Simulation summary

When ordered LiTa0.5Nb0.5O2 (space group P-6m2, no. 187) is calculated with DFT (r2SCAN), the principal component of the electric field gradient at the lithium site is 0.032 ×10²¹ V/m², the EFG asymmetry (Li) is 0.00, the abs(CQ) for Li is 0.031 MHz, the highest Li NQR frequency is 0.015 MHz, the principal component of the electric field gradient at the tantalum site is 15.0 ×10²¹ V/m² and the EFG asymmetry (Ta) is 0.00.
We ran r2SCAN with HSE06 band edges on La replacing Ca in Ca2ZnO3 (space group Cmc2_1, no. 36) and found that its E(+1/0) - E_VBM is 4.00 eV and its E_CBM - E(+1/0) is 0.07 eV.
We ran r2SCAN+rVV10 with HSE06 band edges on a trigonal ZrS2(0001)/tetragonal SnO(001) heterostructure and found that its ΔEv (ZrS2 relative to SnO) is -1.35 eV and its ΔEc (ZrS2 relative to SnO) is 0.0814 eV.
When orthorhombic perovskite lanthanum gallate is calculated with BLYP, the total (electronic + ionic) dielectric constant is 32.6. In the lab, LaGaO3 (Pnma) shows a static permittivity of 25 (single crystal).
We ran hybrid DFT (HSE06) on TiCuAl5 (space group P4/mmm) and found that its lowest zone-center optical phonon frequency (negative if imaginary) is 147.6 1/cm.
We ran r2SCAN+U on Fe7(HPO4)4(PO4)2 (space group P-1, no. 2) and found that its spin splitting between the valence band edges is 0.15 eV and its spin splitting between the conduction band edges is 0.14 eV.
We ran DFT (r2SCAN) on SrAg6In4 (space group P-6, no. 174) and found that its incompressibility is 67 GPa.
We ran DFT (r2SCAN) on cubic Laves phase CaRh2 and found that its mean onsite force constant of the calcium atoms is 87 N/m and its mean onsite force constant of the rhodium atoms is 116 N/m.
We ran hybrid DFT (HSE06) on a N self-interstitial in hexagonal antiperovskite Ba3SbN (space group P6_3/mmc, no. 194) and found that its E(+2/+1) - E_VBM is 0.17 eV, its E_CBM - E(+2/+1) is 1.26 eV, its E(+1/0) - E_VBM is 0.60 eV, its E_CBM - E(+1/0) is 0.84 eV, its E(0/-1) - E_VBM is 0.92 eV and its E_CBM - E(0/-1) is 0.51 eV.
When selenium dissolved at low concentration in ZrPdCuSi2 (space group I-4m2, no. 119) is calculated with DFT (r2SCAN) (remark: it replaces Si), the ΔH_soln (at solute saturation) is 2.49 eV and the volume change is 5.8 Å³ per solute atom.
When ordered GeS0.5Te1.5 (space group Cm, no. 8) ((001) plane strained biaxially by +1.6%) is calculated with DFT (LDA) (remark: doubtful: a label or description may not fit the structure that was computed), the cell volume per atom is 31.5 Å³/atom.
We ran DFT (r2SCAN) on Co_i migration in zincblende zinc sulphide (+2 charge state, unpaired electrons: 3) and found that its barrier to long-range migration in three dimensions is 0.67 eV.
We ran r2SCAN with HSE06 band edges on a-HfO2 with a largely disordered CdHf overlayer, interfacial oxygen 7 nm⁻² (remark: a learned potential made the glass; doubtful) and found that its ΦBp is 4.221 eV.
We ran r2SCAN+rVV10 on AsCl5 (space group Pmmn) and found that its E_f is -0.65 eV per atom.
We ran DFT (LDA) on Ag2ZnSnTe4 (space group I-4, no. 82) ((001) plane strained biaxially by +2.25%) and found that its calculated bandgap energy is 0.00 eV.
We ran DFT (r2SCAN) on V2Pd5Pt5 (space group C2/m) and found that its closest V–Pt contact distance is 2.67 Å, its nearest-neighbour Pt–Pt distance is 2.68 Å, its closest Pd–Pt contact distance is 2.71 Å and its closest V–Pd contact distance is 2.71 Å.
When La2Pd3ZnSi4 (space group P-4m2) is calculated with DFT (r2SCAN), the 3d-projected electron count per Zn site in the occupied bands is 9.9, the band center ε_3d − EF of occupied Zn states is -7.56 eV, the 3p-projected electron count per Si site in the occupied bands is 3.0 and the band center ε_3p − EF of occupied Si states is -3.19 eV.
We ran PET-OMat-S (machine-learned potential) on V2CrRh5 (space group Cm, no. 8) and found that its speed of sound (shear waves, polycrystal) is 3.155 km/s and its Debye characteristic temperature from elastic data is 439.0 K.
When Sc3CrC4 (space group Immm, no. 71) is calculated with DFT (r2SCAN), the elastic tensor component C44 is 137 GPa, the elastic tensor component C55 is 123 GPa and the elastic tensor component C66 is 134 GPa.
We ran DFT (r2SCAN) on cadmium diphosphide (CdP2) (space group P2_1/c, no. 14) and found that its average Bader charge of Cd is 0.65 e and its average Bader charge of P is -0.32 e.
We ran DFT (r2SCAN) on HfRh3B (space group Pm-3m, no. 221) and found that its cell volume per atom is 13.8 Å³/atom.
We ran DFT (r2SCAN) on the MgHf2N3(0 0 1) surface (space group Immm, no. 71) and found that its work function Φ is 1.86 eV.
When La3Pd2Zn9 (space group Immm, no. 71) is calculated with DFT (r2SCAN), the worst-axis ρ0λ is 33.0 ×10⁻¹⁶ Ω m².
When CaMn4O6 (space group P2_1, no. 4) is calculated with r2SCAN+U and HSE06, the elastic tensor component C44 is 64.6 GPa, the elastic tensor component C55 is 60.7 GPa, the elastic tensor component C66 is 52.9 GPa, the elastic tensor component C15 is -25.1 GPa, the elastic tensor component C25 is -15.6 GPa and the elastic tensor component C35 is -24.7 GPa.